First-principles data

MVS predicts that the (001) surface plane of VMo₂ (I4/mmm, no. 139) (13.8 Å thin film) has a calculated band gap of 0.0 eV.
HSE predicts that AgCd₂GaTe₄ (I4̄2m, no. 121) (under biaxial strain of -0.5% in the (001) plane) has a calculated band gap of 1.4 eV.
HSE predicts that NaTeOF₅ (P4/n, no. 85) has a calculated band gap of 5.3 eV.
HSE gives K₃U₂Se₆ (R3̄c, no. 167) a calculated band gap of 1.3 eV.
mBEEF predicts that the (110) surface plane of TiV₂Cr (P4/mmm, no. 123) (8.3 Å thin film) has a calculated band gap of 0.0 eV.
HSE predicts that chalcopyrite ZnSnP2 (I-42d) (-0.8% uniaxial strain along [001]) has a calculated band gap of 1.7 eV. When unstrained ZnSnP2 (chalcopyrite, I-42d) is measured, the band gap is 1.6 eV.
DD-r2SCANH with spin-orbit coupling gives Ba7I2F12 (P-3m1) a calculated band gap of 5.5 eV.
rVV10 gives LuHBr₂ (P6₃/mmc, no. 194) a calculated band gap of 3.4 eV.